Ti6ReN4 [I4/mmm]
functional: r2SCAN
resistivity ρ at 300 K: 30.5 μΩ-cm

Au4Al3 [I4/mmm]
functional: PBEsol + spin-orbit coupling
resistivity ρ at 300 K: 21.0 μΩ-cm

orthorhombic copper germanium selenide [Imm2], Ru incorporated on the Cu sublattice, 1 out of 10
functional: HSE06
electronic density of states near the Fermi level (within about 0.4 eV): 0.126 states/eV per atom

Fr2US4 [I4/mmm]
functional: r2SCAN+rVV10
first-neighbor distance r(U–S): 2.45 Å
first-neighbor distance r(Fr–S): 3.65 Å

NpPt2Ge2 [I4/mmm]
functional: MGGAC
remark: not the ground state
electronic density of states near the Fermi level (within about 0.2 eV): 0.650 states/eV per atom
spin polarisation in the vicinity of the Fermi level: -3.69 %
largest on-site spin moment: 3.906 μ_B

Pt3Au [Pm-3m]
functional: r2SCAN
density of states at the Fermi energy including spin-orbit interaction: 0.82 per eV per atom

RbTlGeOSe2 [C2/m]
functional: r2SCAN+rVV10
abs(CQ) for O: 5.58 MHz
highest zero-field quadrupole resonance frequency of the O nuclei: 1.49 MHz

Mg4Ag3 [I4/mmm], (0 0 1)-oriented surface, Mg termination above Ag
functional: r2SCAN
Δz of surface Mg (positive away from the slab center): -0.07 Å

YPdCuGa2 [I-4m2]
functional: r2SCAN
bulk modulus B0: 107 GPa

C14H12N2S4 [P21/c]
functional: r2SCAN+rVV10
electron effective mass: 6.00 m0

Ti3Ge2 [P4/mbm], neutral Ti vacancy (4-fold site), 30-atom cell, Ge-rich
functional: PET-MAD-S 1.6 (machine-learned potential)
energy of formation: 1.51 eV

CuVMoO6 [C2]
functional: r2SCAN
bulk modulus B0: 154 GPa

KCe(SO4)2·H2O [P21/c]
functional: r2SCAN+U
depth of the opposite-spin VBM below the overall VBM: 2.31 eV
energy separation between the spin-up and spin-down conduction band minima: 0.88 eV

Au3In2Sn2 [C2/m]
functional: r2SCAN
number of electrons in occupied 5s states per Sn atom: 1.7
barycentre of the filled part of the Sn 5s band referenced to the Fermi energy: -7.01 eV
number of electrons in occupied 5p states per Sn atom: 2.5
barycentre of the filled part of the Sn 5p band referenced to the Fermi energy: -3.39 eV

BiInSe3 [P3], no spin
functional: r2SCAN+rVV10
theoretical bandgap energy: 1.04 eV
measured: BiInSe3 (alloy, R-3m): band gap 0.85 eV (film, optical)

BaY2MnS5 [I4/mcm], at 300 K
functional: r2SCAN
phonon thermal conductivity (κph): 1.2 W m⁻¹ K⁻¹
κ_lat without phonon-isotope scattering: 1.2 W m⁻¹ K⁻¹
lattice thermal conductivity at a grain size of 100 nm: 1.0 W m⁻¹ K⁻¹
lattice heat diffusivity: 0.68 mm²/s
isochoric volumetric heat capacity: 1.70 MJ/(m³ K)
heat-capacity-weighted mean anharmonic linewidth relative to frequency (%): 5.4

HgHfS2 [P3m1]
functional: r2SCAN+rVV10
hull distance: 58 meV per atom
cohesive energy Ec: 4.69 eV per atom
density: 7.23 g/cc
formation energy with SOC: -1.275 eV per atom

Ba5AsI5 [C2/m]
functional: r2SCAN+rVV10
density of states at the Fermi energy including spin-orbit interaction: 0.44 per eV per atom

InGa3PSb2As [Pmm2], -3% uniaxial strain along [001]
functional: LDA
min. optical phonon freq. at Γ (imag. as negative): 53.69 1/cm

zavaritskite (bismuth oxyfluoride), conduction-band electrons
functional: r2SCAN + spin-orbit coupling
thermopower S with 1e+18 carriers/cm³ at 600 K: -532 μV K⁻¹
thermopower S with 1e+19 carriers/cm³ at 600 K: -335 μV K⁻¹
thermopower S with 1e+20 carriers/cm³ at 600 K: -153 μV K⁻¹
thermopower S with 1e+21 carriers/cm³ at 600 K: -52 μV K⁻¹

HfRhPtIn [I-4m2]
functional: r2SCAN
bulk modulus B0: 191 GPa

zirconium(0001) on top of Zr2Ni(101)
functional: r2SCAN+rVV10
work per unit area to separate the interface into two free surfaces: 3.32 J/m2
minimum distance across the interface d_min: 2.60 Å
contact potential difference Φ(Zr) − Φ(Zr2Ni): 0.804 eV

In2GaI3 [Immm]
functional: r2SCAN+rVV10 shifted to the HSE06 gap
theoretical absorption onset energy minus bandgap: 0.16 eV
direct optical absorption onset E_onset at 10 μm⁻¹: 2.59 eV
direct-transition absorption coefficient α(589 nm): 3.5 per μm
theoretical maximum power conversion efficiency of a 0.5 μm thick solar cell from direct absorption: 25.5 %

YbCr2Si2 [I4/mmm]
functional: r2SCAN
free-carrier plasma energy without interband screening: 3.19 eV
minimum unscreened plasma energy over polarizations: 2.53 eV
lowest-energy plasmon: 16.99 eV
solar absorptance αs (opaque): 51 %
visible transmittance T_vis at a film thickness of 10 nm: 26 %
spectral width of the indefinite-permittivity range: 0.00 eV

Fe3PtPd2Ni2 [Amm2], -1% biaxial strain in the (010) plane
functional: PET-OMat-S (machine-learned potential)
volume: 13.0 Å³ per atom

Y2As4O9 [P-1]
functional: r2SCAN
rms vibrational amplitude of Y in the a direction at 298 K: 0.079 Å
root-mean-square displacement of yttrium atoms along b at 298 K: 0.074 Å
rms displacement of Y along c at 298 K: 0.102 Å
rms vibrational amplitude of As in the a direction at 298 K: 0.113 Å
root-mean-square displacement of arsenic atoms along b at 298 K: 0.093 Å
rms displacement of As along c at 298 K: 0.092 Å

Mn2CuSi [P4/mmm]
functional: PBEsol
min. optical phonon freq. at Γ (imag. as negative): 181.6 1/cm

boron monoselenide [R-3m]
functional: r2SCAN+rVV10
min. optical phonon freq. at Γ (imag. as negative): 131.9 1/cm
direction-averaged lattice contribution to the thermal conductivity at room temperature: 78.16 W m⁻¹ K⁻¹
κL (⊥ c, 300 K): 115.1 W m⁻¹ K⁻¹
κph ∥ c at room temperature: 4.298 W m⁻¹ K⁻¹
Tr(κL)/3 at room temperature with zero isotopic mass variance: 162.4 W m⁻¹ K⁻¹

Sc2Rh5GaB2 [P4/mbm], holes
functional: r2SCAN + spin-orbit coupling
remark: The undoped crystal's own electrons and holes change the coefficient by 10 μV/K or more up to 10²¹ per cm³ at 300 K, up to 10²¹ at 600 K and up to 10²¹ at 900 K, and the second set's often at heavier doping and lower temperature too. Those values hang on the overlap, and on giving electrons and holes the same relaxation time. r2SCAN can close a real gap. HSE06 gives these bands no gap
peak τ-scaled power factor σS²/τ at room temperature: 7.0 ×10¹⁰ W/(m K² s)
peak τ-scaled power factor σS²/τ at 600 K: 16 ×10¹⁰ W/(m K² s)
peak τ-scaled power factor σS²/τ at 900 K: 17 ×10¹⁰ W/(m K² s)

Pr3Ru2Ge2 [Pbcm]
functional: r2SCAN
first-neighbor distance r(Ru–Ge): 2.56 Å
first-neighbor distance r(Pr–Ru): 2.88 Å

Ti5Al2C3(0001) on top of bcc tungsten(100), fit 4
functional: r2SCAN+rVV10
work per unit area to separate the interface into two free surfaces: 4.72 J/m2
minimum distance across the interface d_min: 2.51 Å
contact potential difference Φ(Ti5Al2C3) − Φ(W): 0.124 eV

VMnIr2 [P4/mmm]
functional: r2SCAN
theoretical energy gap including spin-orbit interaction: 0.00 eV